Simulation summary

Cs4IBr3 (Im-3m, #229) by PET-OMAD-S (machine-learned potential) → K_0 14 GPa
LaScO3 (P-6m2) by PET-OMat-S (machine-learned potential) → K_0 108 GPa
Cs3KCl4 (Pm-3m, #221) by PET-OMAD-S (machine-learned potential) → K_0 14 GPa
Ru4Al3Si (Im-3m, #229) by DFT (PBEsol) → K_0 238 GPa
AuGaPAs (P3m1, #156) by SevenNet-0 (machine-learned potential) (remark: doubtful: it relaxed to a cell whose proportions differ from the given one's by over 8%) → K_0 74 GPa
KNaBiAs (P21/c, #14) by r²SCAN+rVV10 → K_0 19 GPa
rock-salt SrSe (Fm-3m) by DFT (PBE) → K_0 41 GPa [expt.: bulk modulus = 46.7 GPa (298 K, isothermal)]
rock-salt strontium telluride by SevenNet-l3i5+D3(BJ) (machine-learned potential) → K_0 37 GPa [expt.: bulk modulus = 40 GPa (powder, high-pressure X-ray diffraction)]